Calculated properties

DFT (PBE) run on Ce2O3 (P-3m1, No. 164) finished: unit-cell parameter a = 3.835 Å, c = 6.075 Å [measured: a = 3.88, c = 6.06 Å (D5_2 type, trigonal)]
r2SCAN meta-GGA run on SiSe2 (I-42d, No. 122), (001) biaxial strain, ε = +1.2% finished: unit-cell parameter a = 5.957 Å, c = 9.033 Å, theoretical density = 3.855 g/cm³, nearest-neighbor distance averaged over all atoms = 2.290 Å, d_min(Se–first shell) = 2.290 Å, distance from Se to its farthest first-shell neighbor = 2.290 Å [measured: unstrained SiSe2 (Ibam): density 3.65 g/cm³]
r2SCAN meta-GGA run on AgSn2Sb (R-3m), -0.5% biaxial strain in the (0001) plane finished: unit-cell parameter a = 4.217 Å, c = 20.40 Å, theoretical density = 7.405 g/cm³, nearest-neighbor distance averaged over all atoms = 2.933 Å, d_min(Ag–first shell) = 2.894 Å, distance from Ag to its farthest first-shell neighbor = 2.894 Å
r2SCAN meta-GGA run on GaAl3P2As2 (Amm2, No. 38), under an applied pressure of 4 GPa finished: unit-cell parameter a = 3.881 Å, length of lattice vector b = 7.762 Å, c = 10.97 Å, theoretical density = 3.641 g/cm³, nearest-neighbor distance averaged over all atoms = 2.362 Å, d_min(Ga–first shell) = 2.353 Å
LAK run on Co2B (I4/mcm, No. 140) finished: unit-cell parameter a = 5.012 Å, c = 4.305 Å [measured: a = 5.012, c = 4.22 Å (C16 (CuAl2 type))]
r2SCAN meta-GGA run on ZrCoSi2 (R-3m, No. 166) finished: unit-cell parameter a = 3.794 Å, c = 13.87 Å, theoretical density = 5.944 g/cm³, nearest-neighbor distance averaged over all atoms = 2.400 Å
r2SCAN meta-GGA run on NbTi5C6 (P-3m1, No. 164), uniaxial [0001] strain of -1.5% finished: unit-cell parameter a = 3.093 Å, c = 14.84 Å, theoretical density = 5.461 g/cm³, nearest-neighbor distance averaged over all atoms = 2.164 Å, d_min(C–first shell) = 2.152 Å, distance from C to its farthest first-shell neighbor = 2.200 Å
r2SCAN meta-GGA run on Ba2CuGa7 (C222, No. 21), Al substitutional on Ga (site 1 of 5), on 1 of 21 sublattice sites finished: unit-cell parameter a = 6.343 Å, length of lattice vector b = 6.353 Å, c = 10.82 Å, average nearest-neighbor distance at the 4-coordinate dopant site = 2.608 Å, relative change in mean atomic volume = 0.113 %
r2SCAN meta-GGA run on NbV4Co (F-43m, No. 216) finished: unit-cell parameter a = 6.962 Å, theoretical density = 6.999 g/cm³, nearest-neighbor distance averaged over all atoms = 2.586 Å
DFT-LDA run on LaNi (Cmcm, No. 63) finished: unit-cell parameter a = 3.744 Å, length of lattice vector b = 10.564 Å, c = 4.221 Å [measured: a = 3.907, b = 10.81, c = 4.396 Å (on the paper's own axes)]
DFT (PBEsol) run on Mn3Pt (Pm-3m, No. 221), UUD spin structure finished: unit-cell parameter a = 3.653 Å, theoretical density = 12.26 g/cm³, nearest-neighbor distance averaged over all atoms = 2.576 Å
RPBE run on Sr2Si5N8 (Pmn21) finished: unit-cell parameter a = 5.791 Å, length of lattice vector b = 6.924 Å, c = 9.469 Å
r2SCAN meta-GGA run on tetragonal SrTiO3 (I4/mcm), Li substituting for Ti, 1 in 8 finished: unit-cell parameter a = 5.532 Å, c = 7.869 Å, average nearest-neighbor distance at the 6-coordinate dopant site = 2.049 Å, relative change in mean atomic volume = 1.040 %
r2SCAN meta-GGA run on GaAlN2 (Cm), +1.5% biaxial strain in the (100) plane finished: unit-cell parameter a = 11.52 Å, length of lattice vector b = 3.194 Å, c = 5.527 Å, theoretical density = 4.642 g/cm³, nearest-neighbor distance averaged over all atoms = 1.918 Å, d_min(Al–first shell) = 1.900 Å
r2SCAN meta-GGA run on Sn4SSeTe2 (R-3m, No. 166), under an applied pressure of 1.5 GPa finished: unit-cell parameter a = 4.310 Å, c = 41.90 Å, theoretical density = 6.216 g/cm³, nearest-neighbor distance averaged over all atoms = 2.999 Å, d_min(S–first shell) = 2.916 Å, distance from S to its farthest first-shell neighbor = 2.916 Å
r2SCAN meta-GGA run on CaLa2Cu2Al7 (C2/m) finished: unit-cell parameter a = 9.727 Å, length of lattice vector b = 5.616 Å, c = 9.255 Å
r2SCAN meta-GGA run on Nb3Ni2 (P63/mmc, No. 194) finished: unit-cell parameter a = 3.803 Å, c = 13.14 Å, theoretical density = 7.992 g/cm³, nearest-neighbor distance averaged over all atoms = 2.485 Å, d_min(Ni–first shell) = 2.456 Å, distance from Ni to its farthest first-shell neighbor = 2.515 Å
revPBE run on CaAlSiN3 (Cc, No. 9) finished: unit-cell parameter a = 9.966 Å, length of lattice vector b = 5.722 Å, c = 5.101 Å, β angle = 90.07 deg
DFT (PBEsol) run on TbTe (Fm-3m, No. 225) finished: unit-cell parameter a = 6.148 Å, theoretical density = 8.191 g/cm³, nearest-neighbor distance averaged over all atoms = 3.074 Å, d_min(Te–first shell) = 3.074 Å, distance from Te to its farthest first-shell neighbor = 3.074 Å [measured: a = 6.102 Å (diffraction)]
r2SCAN meta-GGA run on InAl4Sb5 (Cm, No. 8) finished: unit-cell parameter a = 14.65 Å, length of lattice vector b = 4.421 Å, c = 10.82 Å, theoretical density = 4.528 g/cm³, nearest-neighbor distance averaged over all atoms = 2.686 Å, β angle of the conventional unit cell = 119.5 deg
HSE06 hybrid DFT run on NiSeO3 (Pnma), -1.5% biaxial strain in the (001) plane (remark: not the ground state) finished: unit-cell parameter a = 5.814 Å, length of lattice vector b = 7.431 Å, c = 5.006 Å, theoretical density = 5.703 g/cm³, nearest-neighbor distance averaged over all atoms = 1.783 Å, d_min(O–first shell) = 1.712 Å
r2SCAN+rVV10 run on 1T-TiS2 (P-3m1), Pt substituting for Ti, 1 in 9 finished: unit-cell parameter a = 3.407 Å, c = 5.767 Å, average nearest-neighbor distance at the 6-coordinate dopant site = 2.410 Å, relative change in mean atomic volume = 0.270 %
r2SCAN meta-GGA run on CaSnO3 (R-3) finished: unit-cell parameter a = 5.502 Å, c = 15.30 Å, theoretical density = 5.136 g/cm³, nearest-neighbor distance averaged over all atoms = 2.102 Å, mean bond length at the Ca site for 6-fold coordination = 2.373 Å [measured: a = 5.487, c = 15.287 Å (diffraction); CaSnO3 (perovskite type, Pnma): density 5.572 g/cm³ (X-ray cell volume)]
HSE06 hybrid DFT run on MgPbSnSe3 (P3m1, No. 156) finished: unit-cell parameter a = 4.163 Å, c = 10.30 Å, theoretical density = 6.302 g/cm³, nearest-neighbor distance averaged over all atoms = 2.906 Å, closest atom–atom distance = 2.798 Å
r2SCAN meta-GGA run on Ba6In2O (P21/c, No. 14) finished: unit-cell parameter a = 8.043 Å, length of lattice vector b = 8.034 Å, c = 13.86 Å
HSE06 hybrid DFT run on AlGa4NP4 (P1, No. 1) finished: unit-cell parameter a = 5.256 Å, length of lattice vector b = 6.419 Å, c = 6.428 Å, theoretical density = 4.078 g/cm³, nearest-neighbor distance averaged over all atoms = 2.154 Å, d_min(P–first shell) = 2.337 Å
r2SCAN meta-GGA run on Ca2YSe3 (C2/m, No. 12) finished: unit-cell parameter a = 7.147 Å, length of lattice vector b = 4.127 Å, c = 10.23 Å, theoretical density = 4.469 g/cm³, nearest-neighbor distance averaged over all atoms = 2.920 Å, mean bond length at the Y site for 6-fold coordination = 2.908 Å
r2SCAN meta-GGA run on ScAu3O6 (P-1), P substituting for O (site 2 of 3), 8.33% P finished: unit-cell parameter a = 4.428 Å, length of lattice vector b = 5.766 Å, c = 5.881 Å, average nearest-neighbor distance at the 3-coordinate dopant site = 2.039 Å, relative change in mean atomic volume = 4.174 %
DFT (PBEsol) run on Sn2Ge2S3Se (Cm, No. 8), (001) biaxial strain, ε = -2% finished: unit-cell parameter a = 13.03 Å, length of lattice vector b = 3.870 Å, c = 7.073 Å, theoretical density = 5.302 g/cm³, nearest-neighbor distance averaged over all atoms = 2.643 Å, d_min(Ge–first shell) = 2.502 Å
r2SCAN meta-GGA run on Cd2Zn5Te7 (P1), Cu substituting for Zn (site 2 of 5), 1 in 10 finished: unit-cell parameter a = 4.369 Å, length of lattice vector b = 7.608 Å, c = 13.27 Å, average nearest-neighbor distance at the 4-coordinate dopant site = 2.578 Å, relative change in mean atomic volume = -1.075 %
HSE06 hybrid DFT run on BaSbAsO6 (P312, No. 149), under an applied pressure of 16 GPa finished: unit-cell parameter a = 4.996 Å, c = 5.385 Å, theoretical density = 6.134 g/cm³, nearest-neighbor distance averaged over all atoms = 1.905 Å, d_min(O–first shell) = 1.809 Å, distance from O to its farthest first-shell neighbor = 1.947 Å
HSE06 hybrid DFT run on BaSr2GaO4F (I4/mcm, No. 140), P substitutional on O, on 1 of 16 sublattice sites finished: unit-cell parameter a = 7.036 Å, c = 11.55 Å, avg. dopant–NN distance = 2.236 Å, relative change in mean atomic volume = 4.763 %